* Sn5Cu6 (C2/c): r2SCAN meta-GGA G-modulus 42 GPa, Young's modulus (Y) 110 GPa [observed: shear modulus = 35.9 GPa (ultrasonic pulse-echo), Young's modulus = 130 GPa (nanoindentation)]
* 2D heterostructure WS2/PtTeS: r2SCAN+rVV10 binding energy per unit area 16.3 meV Å⁻², interface spacing 3.36 Å, interfacial dipole shift -0.118 eV
* SnAg2MgSSe3 (Cm): DFT (PBEsol) lowest zone-centre optic mode frequency (negative when imaginary) 31.91 cm^-1
* AuCuCa2 (Amm2): r2SCAN meta-GGA EFG Vzz (Cu) -3.51 ×10²¹ V/m², Cu-site field-gradient asymmetry parameter 0.84, Cu quadrupolar coupling constant CQ (absolute value) 18.7 MHz, highest NQR transition frequency for Cu 10.4 MHz
* V2TiSe4 (C2/m): HSE06 hybrid DFT theoretical band gap Eg 0.60 eV
* C13H9CoNO5 (C2/c): r2SCAN+rVV10 2p orbital population per C atom (occupied states) 2.5, occupied C 2p band center relative to the valence band maximum -6.41 eV, 2p orbital population per O atom (occupied states) 4.7, occupied O 2p band center relative to the valence band maximum -4.96 eV
* Ag3NSeO3(0001) slab (R3c), outermost layer half a plane of Ag, subsurface Se, from the bulk band edges: r2SCAN meta-GGA surface electron affinity 4.65 eV
* SnAuScS3 (Cmcm), using the YAuSnS3 cell parameters: HSE06 hybrid DFT theoretical direct band gap 1.675 eV
* boron diselenide (P21/c): HSE06 hybrid DFT theoretical band gap Eg 2.61 eV
* BeCu2SiS4 (I-42m), neutral beryllium-site vacancy, Be-rich limit: r2SCAN meta-GGA E_f (unrelaxed) 2.60 eV
* Fm-3m KBr(100) on R-3 Y6WO12(11-20): r2SCAN+rVV10 interfacial work of separation 0.676 J/m^2, shortest nearest-neighbor distance across the interface 2.57 Å, interface dipole (ID) 0.523 eV
* GaBi3O (Pm-3m): vdW-DF3-opt1 density of states N(E) averaged over approximately EF ± 0.2 eV 0.925 states/eV per atom
* Ag3LiCs2F12 (R-3): r2SCAN meta-GGA net spin moment 0.00 μB per atom
* 2D heterostructure ZrSeS/HfS2: r2SCAN+rVV10 binding energy per unit area 13.57 meV Å⁻², interface spacing 3.326 Å, interfacial dipole shift 0.007 eV
* Ni2La5Si (I4/mcm): r2SCAN meta-GGA reflectivity (450 nm) 58 %, reflectivity (550 nm) 59 %, reflectivity (633 nm) 59 %, reflectivity (650 nm) 59 %
* BiSbGeO5 (Cm), +2.4% uniaxial strain along [001]: DFT (PBEsol) lowest zone-centre optic mode frequency (negative when imaginary) 37.15 cm^-1, average high-frequency dielectric constant 5.280, directionally averaged long-wavelength refractive index 2.298
* cobalt(II) fluorosulfate (P-3): r2SCAN+U+rVV10 net spin moment 0.27 μB per atom
* Ni9Mn2Ge (P4/mmm): r2SCAN meta-GGA net spin moment 1.00 μB per atom
* Sr2SnSe5 (P21212): r2SCAN+rVV10 electron band mass 0.42 m_e
* IrGa on β-Ga2O3(100): r2SCAN meta-GGA specific interface energy γi 0.26 J/m^2
* zirconia (Pca21), indium on the zirconium site, 1 of 8 replaced: DFT (PBEsol) theoretical largest Eg near the Fermi energy 3.839 eV, theoretical gap between the highest occupied and lowest unoccupied levels 0.000 eV [observed: undoped ZrO2 (phase not stated): band gap = 5.83 eV]
* AgZrO5P (C2/c): r2SCAN meta-GGA Fröhlich α (electrons) 2.84, conduction-band polaron binding energy 166 meV, electron polaron effective mass 1.0 m_e, mean longitudinal optical phonon energy 56 meV
* IrLa6Se3S2 (C2/m): r2SCAN+rVV10 reflectivity (450 nm) 28 %, reflectivity (550 nm) 16 %, reflectivity (633 nm) 20 %, reflectivity (650 nm) 23 %
* RuCuO4 (I41/a): r2SCAN+rVV10 distance between the nearest ruthenium and oxygen atoms 1.76 Å, distance between the nearest copper and oxygen atoms 1.96 Å
* strontium dithionate (R3): r2SCAN+rVV10 ∂Eg/∂p -72.8 meV/GPa, theoretical band gap volume deformation potential 0.64 eV, theoretical V(∂Eg^dir/∂V) -0.20 eV, bulk modulus B 8.8 GPa
* Cd2Pb4O4BrCl3 (P1): DSH theoretical direct band gap 4.244 eV
* BaSr (Cmmm): r2SCAN meta-GGA distance between nearest barium atoms 4.27 Å, distance between nearest strontium atoms 4.27 Å
* PdK2P2 (Cmcm): r2SCAN + SOC (remark: The undoped crystal's own electrons and holes change the coefficient by 10 μV/K or more up to 10¹⁸ per cm³ at 900 K, and the second set's often at heavier doping and lower temperature too. Those values hang on the gap, and on giving electrons and holes the same relaxation time. r2SCAN usually makes a gap too narrow. HSE06 gives these bands a gap of 1.77 eV) Seebeck coefficient S of the undoped material at 600 K 406 uV/K, Seebeck coefficient S of the undoped material at 900 K 287 uV/K
* CoFe3Nb2 (R-3m), palladium on the cobalt site, 1 of 4 replaced: OFR2 (remark: doubtful: it includes the strain energy of another functional's geometry) substitution energy 0.36 eV
* Cu6TaZr2 (P6/mmm): r2SCAN meta-GGA imaginary part of the interband dielectric function at 3 eV 14, imaginary part of the interband dielectric function at 5 eV 5.9
* Sn2GeSi (I-42d): r2SCAN meta-GGA Fröhlich α (electrons) 0.003, conduction-band polaron binding energy 0.10 meV, hole Fröhlich coupling constant 0.011, hole polaron stabilization energy 0.36 meV, h⁺ polaron eff. mass 0.25 m_e
* Co7Ir3 (Amm2): r2SCAN meta-GGA magnetisation μ0M 1.45 T, DOS spin polarization at EF -50 %